Task: estimate the r2SCAN+rVV10 result for a-GeTeSe (atomic ratio Ge:Te:Se = 5:79:16) (remark: a learned potential made the glass).
Answer: S_vib at T = 300 K 6.07 k_B per atom and zero point energy EZP 17.8 meV/atom

Q: What does r2SCAN meta-GGA give for Ti2MoIr (space group Fm-3m, #225)?
A: The min. optical phonon freq. at Γ (imag. as negative) is 176.5 1/cm, the αV/3 (300 K) is 6.619 10⁻⁶/K, the Grüneisen parameter at 300 K is 1.708, the heat capacity at 300 K under constant pressure is 94.76 J/(mol K) and the S(298.15 K) is 115.08 J/(mol K).

Q: What does r2SCAN meta-GGA give for Sc5Si4 (space group Pnma)?
A: The distance to the convex hull is 21 meV/atom, the cohesion energy is 5.13 eV/atom, the density of states at the Fermi energy is 0.75 per eV per atom, the unrenormalised electronic heat capacity coefficient is 15.93 mJ/(mol K²) and the crystallographic density Dx is 3.28 g/cm3.

Task: estimate the r2SCAN+rVV10 result for Rb2S3 (space group Cmc2_1, #36).
Answer: entropy of lattice vibrations at 50 K 35.5 J/(mol K), entropy of lattice vibrations at 100 K 86.0 J/(mol K), entropy of lattice vibrations at 200 K 154.5 J/(mol K), entropy of lattice vibrations at 298 K 199.5 J/(mol K), entropy of lattice vibrations at 600 K 283.5 J/(mol K) and entropy of lattice vibrations at 1000 K 346.5 J/(mol K)

Task: estimate the r2SCAN+U+rVV10 result for NiO2 (space group R-3m, #166).
Answer: entropy of lattice vibrations at 50 K 1.5 J/(mol K), entropy of lattice vibrations at 100 K 6.0 J/(mol K), entropy of lattice vibrations at 200 K 19.8 J/(mol K), entropy of lattice vibrations at 298 K 35.7 J/(mol K), entropy of lattice vibrations at 600 K 76.5 J/(mol K) and entropy of lattice vibrations at 1000 K 111.9 J/(mol K)

Experiment gives Ti2N (I41/amd) a volume of 12.58 Å³/atom (diffraction). Experiment gives Ti2N (P42/mnm) a density of 4.91 g/cm³ (X-ray density).
Task: estimate the r2SCAN meta-GGA result for δ′-Ti2N (space group I41/amd).
Answer: volume V at T = 300 K 12.68 Å3/atom, theoretical density at a temperature of 300 K 4.79 g/cm3, static bulk modulus 190 GPa, bulk modulus B at 0 K 186 GPa, bulk modulus B at 300 K 184 GPa and Cp(300 K) 58.8 J/(mol K)

Task: estimate the r2SCAN meta-GGA result for HfTi3N2 (space group Amm2).
Answer: distance to the convex hull 30 meV/atom, cohesion energy 6.40 eV/atom, density of states at the Fermi energy 0.45 per eV per atom, unrenormalised electronic heat capacity coefficient 6.42 mJ/(mol K²), crystallographic density Dx 7.42 g/cm3 and energy of formation including the spin-orbit interaction -1.406 eV/atom

Task: estimate the r2SCAN meta-GGA result for Ag3Sn.
Answer: relative formation volume -5.20 %, heat of formation -5.16 kJ/mol, energy relative to competing phases -5.16 kJ/mol, tensile modulus 72.100 GPa, B0 88.7 GPa and shear modulus G 26.4 GPa